DFT results

## La3MnGaS7 (P63)
r²SCAN results
volume: 23.1 Å³ per atom
experiment: volume 22.68 Å³/atom (diffraction)

## Ba₂MgAu₄Si₃ (barium magnesium gold silicide) (P-4m2, no. 115), point defect Al_Si (4-fold site), substituted fraction x = 1/12
r²SCAN results
unit cell dimension a: 4.572 Å
lattice parameter c: 10.54 Å
⟨dNN⟩ (dopant site, 4-fold coordination): 2.711 Å
ΔV_atom/V_atom: 0.543 %

## La5Ru2Sn (I4/mcm)
r²SCAN results
DOS at the Fermi level: 1.06 per eV per atom

## zirconium tungstate (ZrW₂O₈) (P2₁3, no. 198), electrons in the conduction band
HSE06 + SOC results
highest power factor normalised by the relaxation time at room temperature: 13 ×10¹⁰ W/(m K² s)
highest power factor normalised by the relaxation time at 600 K: 13 ×10¹⁰ W/(m K² s)
highest power factor normalised by the relaxation time at 900 K: 13 ×10¹⁰ W/(m K² s)

## BeHg₂MgTe₄ (beryllium mercury magnesium telluride) (I-4, no. 82)
HSE06 results
minimum optical phonon frequency ω_min at the Γ point (imaginary modes negative): 32.05 cm-1

## CaS2 (Pa-3)
rev-vdW-DF2 results
K0: 49 GPa

## TaV₂C₂ (tantalum vanadium carbide) (Cmc2₁, no. 36)
TPSS results
electronic density of states near the Fermi level (within about 0.2 eV): 0.444 states/eV per atom

## La₃PdGa₅O₁₄ (lanthanum palladium gallium oxide) (P321, no. 150)
r²SCAN results
remark: has imaginary modes
electronic part of the relative permittivity (εel): 4.25
optical refractive index: 2.06
n_max − n_min: 0.064
reflectivity below the band gap: 0.120
optical polarizability: 37.6 Å³ per formula unit
highest polar longitudinal optical phonon frequency: 755 cm-1

## TiSnO₄ (titanium tin oxide) (I4₁md, no. 109), point defect Cl_O, crystallographic site 8b, atomic coordinates (0, 0.2, 0.24)
r2SCAN with HSE06 band edges results
remark: further charges may be stable
luminescence band width at room temperature for capture of a hole by the defect with charge 0: 0.60 eV

## PtTa₂O₆ (platinum tantalum oxide) (P4₂/mnm, no. 136)
PET-OMat-S (machine-learned potential) results
volume: 12.5 Å³ per atom

## LaCuSn (P63/mmc)
r²SCAN results
plasma energy: 2.02 eV
rms Fermi velocity ⟨v_F²⟩^(1/2): 4.89 ×10⁵ m/s
ρ·λ: 63.8 ×10⁻¹⁶ Ω m²
plasma frequency along the direction where it is lowest: 1.29 eV
maximum plasma frequency: 2.30 eV
resistivity–mean free path product along the best axis: 50.3 ×10⁻¹⁶ Ω m²

## BaTiV₂O₈ (barium titanium vanadium oxide) (C2/m, no. 12)
PBEsol results
remark: without LO-TO splitting
highest Γ-point phonon frequency: 952 cm-1